Computed values

1. OZn, under 4 GPa: PBEsol lowest optical phonon frequency at Γ (imaginary shown as negative) 82.66 cm⁻¹, mean linear expansion coefficient α at 300 K 1.745 10⁻⁶/K, macroscopic Grüneisen parameter at 300 K 0.301, heat capacity at constant pressure (300 K) 39.60 J/(mol K), S_298.15 44.82 J/(mol K) [expt.: OZn (hexagonal, P63mc) at ambient pressure: linear thermal expansion coefficient = 4 10⁻⁶/K (single crystal, whisker); OZn (wurtzite, P63mc) at ambient pressure: Grüneisen parameter = 0.801 (298 K, thermodynamic, from expansion, bulk modulus and heat capacity); OZn (zincite, P63mc) at ambient pressure: heat capacity = 40.25 J/(mol K) (298 K), standard entropy = 43.9 J/(mol K) (298 K)]
2. ordered Mg$_{0.5}$Zn$_{0.5}$Te (space group P3m1, No. 156): PET-OMAD-S (machine-learned potential) lowest optical phonon frequency at Γ (imaginary shown as negative) 36.67 cm⁻¹, mean linear expansion coefficient α at 300 K 4.220 10⁻⁶/K, CTE perpendicular to c at 300 K 13.96 10⁻⁶/K, linear thermal expansivity along c at 300 K -15.25 10⁻⁶/K, macroscopic Grüneisen parameter at 300 K 0.400, heat capacity at constant pressure (300 K) 47.56 J/(mol K)
3. calcite-type AlBO3 (space group R-3c): PET-OMAD-S (machine-learned potential) lowest optical phonon frequency at Γ (imaginary shown as negative) 268.4 cm⁻¹, mean linear expansion coefficient α at 300 K 6.281 10⁻⁶/K, macroscopic Grüneisen parameter at 300 K 1.227, heat capacity at constant pressure (300 K) 72.45 J/(mol K), S_298.15 49.020 J/(mol K)
4. GaAl2As3 (space group P3m1): PBEsol S_298.15 177.54 J/(mol K)
5. Na$_{2}$O$_{5}$PbSr$_{2}$ (space group P$\bar{1}$, No. 2): r2SCAN, quasi-harmonic to first order, at constant pressure, with the electrons' part, if any r2SCAN isobaric heat capacity at 300 K 222 J/(mol K)
6. WTc (space group Pm-3m): PBEsol, harmonic, at constant volume harmonic lattice specific heat at 298 K computed with the PBEsol functional 48.0 J/(mol K)
7. Na2HPO4 (space group Pmn21): r2SCAN, harmonic r2SCAN first phonon gap ω$_{top}$/ω$_{bottom}$ (no gap = 1) 1.32, E$_{ZPE}$ (r2SCAN) 107.2 meV/atom, r2SCAN vibrational entropy at 298 K 149.6 J/(mol K) [expt.: Na2HPO4 (P21/m): standard entropy = 35.97 cal/(mol K) (298.15 K, adiabatic calorimetry)]
8. BN (space group F$\bar{4}$3m, No. 216): PBEsol mean linear expansion coefficient α at 300 K 1.624 10⁻⁶/K, macroscopic Grüneisen parameter at 300 K 0.825, heat capacity at constant pressure (300 K) 16.208 J/(mol K), S_298.15 6.616 J/(mol K) [expt.: linear thermal expansion coefficient = 3.5 10⁻⁶/K (zincblende, 273 to 673 K), heat capacity = 16 J/(mol K) (at 300 K); BN (phase not stated): standard entropy = 14.81 J/(mol K) (298.15 K)]
9. ZrOsH6 (space group R-3m), element: H: a learned potential, harmonic, at constant volume, on a structure that the potential relaxed and DFT didn't harmonic vibrational heat capacity at T = 298 K using a machine-learning force field (MLFF) 88.8 J/(mol K)
10. Cu$_{2}$Pt (space group Fd$\bar{3}$m, No. 227): PET-OMAD-S (machine-learned potential) lowest optical phonon frequency at Γ (imaginary shown as negative) 58.96 cm⁻¹, mean linear expansion coefficient α at 300 K 13.93 10⁻⁶/K, macroscopic Grüneisen parameter at 300 K 2.678, heat capacity at constant pressure (300 K) 72.90 J/(mol K), S_298.15 110.04 J/(mol K)
11. AgCsI$_{2}$ (space group I$\bar{4}$m2, No. 119), temperature: 300: PET-MAD, anharmonic (SCPH), at 300 K (on a structure that the potential relaxed and DFT didn't) volume at 300 K from SCPH with a machine-learned potential 42.61 A^3/atom, SCPH vibrational entropy S$_{vib}$ at 300 K (MLIP) 232.4 J/(mol K)
12. half-Heusler NiSnTi: PET-OMAD-S (machine-learned potential) mean linear expansion coefficient α at 300 K 9.024 10⁻⁶/K, macroscopic Grüneisen parameter at 300 K 1.481, heat capacity at constant pressure (300 K) 69.96 J/(mol K), S_298.15 87.54 J/(mol K) [expt.: linear thermal expansion coefficient = 10.3 10⁻⁶/K (cubic half-Heusler, 295 K, temperature-dependent powder X-ray diffraction)]
13. ordered Rb$_{0.75}$K$_{0.25}$Br (space group Pm$\bar{3}$m, No. 221): PET-OMAD-S (machine-learned potential) mean linear expansion coefficient α at 300 K 43.32 10⁻⁶/K, macroscopic Grüneisen parameter at 300 K 1.745, heat capacity at constant pressure (300 K) 52.72 J/(mol K), S_298.15 106.74 J/(mol K)
14. Ta2ReTc (space group Fm-3m): r2SCAN, harmonic, at constant volume r²SCAN-calculated harmonic lattice heat capacity C$_{v}$ at 298 K 94.0 J/(mol K)
15. Pd (space group Fm-3m): PBEsol mean linear expansion coefficient α at 300 K 10.30 10⁻⁶/K, macroscopic Grüneisen parameter at 300 K 2.209, heat capacity at constant pressure (300 K) 25.60 J/(mol K), S_298.15 35.89 J/(mol K) [expt.: linear thermal expansion coefficient = 11.76 10⁻⁶/K (313 K, forged), Grüneisen parameter = 2.23 (derived from expansion, compressibility and heat capacity), heat capacity = 25.9 J/(mol K) (273 to 373 K), standard entropy = 9.06 cal/(mol K) (fcc)]
16. B2 InRh: PET-OMAD-S (machine-learned potential) mean linear expansion coefficient α at 300 K 12.29 10⁻⁶/K, macroscopic Grüneisen parameter at 300 K 2.361, heat capacity at constant pressure (300 K) 49.22 J/(mol K), S_298.15 73.94 J/(mol K)
17. Ti5Sn2Si (space group I4/mcm), double counting: fixed, kelvin: 600: PBEsol+DMFT at 600 K with a fixed double counting magnetic-ion contribution to the states at the poorer edge of the DMFT gap (0 if there is no gap or a wide band sets it) 0.0 %, electronic heat capacity coefficient by DMFT 16.8 mJ/(mol K²)
18. chalcopyrite As$_{2}$SnZn, element: Sn: r2SCAN+rVV10, harmonic, at constant volume r²SCAN-calculated harmonic lattice heat capacity C$_{v}$ at 298 K 94.0 J/(mol K) [expt.: heat capacity = 96.4 J/(mol K)]
19. Ca$_{3}$GeO (space group P$\bar{6}$2c, No. 190), temperature: 300: PET-OMat, anharmonic (SCPH), at 300 K, on a structure that the potential relaxed and DFT didn't volume at 300 K from SCPH with a machine-learned potential 21.91 A^3/atom, SCPH vibrational entropy S$_{vib}$ at 300 K (MLIP) 156.0 J/(mol K) [expt.: Ca3GeO (Pm-3m): volume = 21.14 Å³/atom (diffraction)]
20. AsB$_{2}$N (space group P$\bar{4}$m2, No. 115): PBEsol S_298.15 44.08 J/(mol K)
21. NaSn2Sb2 (space group R-3m): r2SCAN+rVV10, harmonic r2SCAN first phonon gap ω$_{top}$/ω$_{bottom}$ (no gap = 1) 1.41, E$_{ZPE}$ (r2SCAN) 19.1 meV/atom, r2SCAN vibrational entropy at 298 K 236.5 J/(mol K)
22. A15 SbV$_{3}$ (space group Pm$\bar{3}$n, No. 223): PET-OMAD-S (machine-learned potential) lowest optical phonon frequency at Γ (imaginary shown as negative) 115.7 cm⁻¹, mean linear expansion coefficient α at 300 K 8.727 10⁻⁶/K, macroscopic Grüneisen parameter at 300 K 1.776, heat capacity at constant pressure (300 K) 92.20 J/(mol K), S_298.15 106.36 J/(mol K)
23. S$_{2}$TeTm$_{2}$ (space group Immm, No. 71): PBEsol, harmonic ω$_{upper}$/ω$_{lower}$ for the first phonon band gap (PBEsol, 1 if none) 1.17, ZPE (PBEsol) 28.9 meV/atom, phonon entropy at 298 K calculated with the PBEsol functional 192.5 J/(mol K)
24. AgCd4P3 (space group I-4m2), temperature: 300: PET-OMAD, anharmonic (SCPH), at 300 K (on a structure that the potential relaxed and DFT didn't) volume at 300 K from SCPH with a machine-learned potential 22.02 A^3/atom, SCPH vibrational entropy S$_{vib}$ at 300 K (MLIP) 335.2 J/(mol K)